Computed values

crystal, symmetry, case, method, result, lab value
tetragonal PaLuO₄, "I4₁/amd, No. 141", -, "PBEsol, harmonic", "ω_upper/ω_lower for the first phonon band gap (PBEsol, 1 if none) 1; ZPE (PBEsol) 59.6 meV/atom; phonon entropy at 298 K calculated with the PBEsol functional 128.4 J/(mol K); harmonic lattice specific heat at 298 K computed with the PBEsol functional 119.4 J/(mol K)", -
cubic NiSc, "Pm3̄m, No. 221", -, PET-OMAD-S (machine-learned potential), direction-averaged CLTE at 300 K 13.11 ×10⁻⁶ K⁻¹; Grüneisen parameter at 300 K 1.689; Cp at 300 K 48.14 J/(mol K); entropy at 298.15 K 68.56 J/(mol K), -
YLuP2O8, I-4m2, -, DFT-PBEsol, entropy at 298.15 K 193.3 J/(mol K); n∞ (orientational average) 1.836; extraordinary minus ordinary refractive index 0.107, -
hexagonal AuScGe, "P6₃mc, No. 186", element: Au, "PBEsol, harmonic, at constant volume", harmonic lattice specific heat at 298 K computed with the PBEsol functional 71.1 J/(mol K), -
HfAuGa, P-6m2, element: Au, "PBEsol, harmonic", "ω_upper/ω_lower for the first phonon band gap (PBEsol, 1 if none) 1.23; ZPE (PBEsol) 24.4 meV/atom; phonon entropy at 298 K calculated with the PBEsol functional 118.5 J/(mol K); average Au vibrational frequency (PBEsol) 106 1/cm; PBEsol ⟨F⟩ of Au 158 N/m; PBEsol rms displacement of Au along one axis at 0 K 0.031 angstrom", -
hcp silver (Ag), -, -, DFT-PBEsol, lowest optical-branch frequency at the BZ center (negative for an imaginary mode) 69.55 1/cm; direction-averaged CLTE at 300 K 16.76 ×10⁻⁶ K⁻¹; linear thermal expansivity normal to the c-axis at 300 K 15.75 ×10⁻⁶ K⁻¹; CTE ∥ c at 300 K 18.79 ×10⁻⁶ K⁻¹; Grüneisen parameter at 300 K 2.448; Cp at 300 K 25.38 J/(mol K), "Ag (Fm-3m): linear thermal expansion coefficient = 19.2 10⁻⁶/K (293 K, selected literature value), linear thermal expansion coefficient = 18.9 10⁻⁶/K (293 K), heat capacity = 25.5 J/(mol K) (293 K); Ag (close-packed, Fm-3m): Grüneisen parameter = 2.4; Ag (fcc, Fm-3m): linear thermal expansion coefficient = 19.2 10⁻⁶/K"
rhombohedral ordered In₀.₅Ga₀.₅P₀.₅As₀.₅, "R3m, No. 160", -, DFT-PBEsol, entropy at 298.15 K 64.96 J/(mol K), -
rock-salt strontium oxide (SrO), -, -, DFT-PBE, direction-averaged CLTE at 300 K 14.30 ×10⁻⁶ K⁻¹; Grüneisen parameter at 300 K 1.700; Cp at 300 K 46.24 J/(mol K); entropy at 298.15 K 56.74 J/(mol K), "linear thermal expansion coefficient = 13.7 10⁻⁶/K (295 K, compiled room-temperature measurements), Grüneisen parameter = 1.74, heat capacity = 45 J/(mol K) (298 K), standard entropy = 55.5 J/(mol K) (cubic, 298 K)"
trigonal PbInBaH, "P3m1, No. 156", element: Ba, "r2SCAN, harmonic", ratio of upper to lower edge energy of the lowest-energy phonon gap with the r2SCAN meta-GGA (taken as 1 if gapless) 1.07; phonon zero-point energy computed with the r2SCAN functional 47.5 meV/atom; r²SCAN-calculated S_vib at 298 K 155.6 J/(mol K); r2SCAN Ba-projected mean phonon frequency ⟨ω⟩ 72 1/cm; average force constant of the Ba atoms from the r2SCAN meta-GGA 47 N/m; one-dimensional root-mean-square displacement of barium at 0 K from r2SCAN 0.0439 angstrom, -
orthorhombic ordered Sr₀.₇₅Ca₀.₂₅Sn₄, "Imm2, No. 44", -, "PBEsol, quasi-harmonic to first order, at constant pressure, with the electrons' part, if any", Cp at 300 K (PBEsol) 129.0 J/(mol K), -
AgBiSe2, P-3m1, -, "PBEsol, harmonic, at constant volume", harmonic lattice specific heat at 298 K computed with the PBEsol functional 98.0 J/(mol K), -
oP10-iron tetraboride, -, "double counting: fixed, kelvin: 600", "PBEsol+DMFT at 600 K with a fixed double counting, paramagnetic", "energy gap from paramagnetic DMFT 0.0 eV; DMFT mass enhancement 1.2; DMFT-calculated electronic heat capacity coefficient per f.u. 5.0 mJ/(mol K²); maximum persistent local moment μ_loc (one Cartesian component, paramagnetic DMFT) 0.2 μ_B; highest DMFT-calculated instantaneous local moment along the quantization axis 1.60 μ_B", "FeB4 (Pnnm): band gap = 0 eV (a metal, no gap), Sommerfeld coefficient = 10.2 mJ/(mol K²) (from the specific heat)"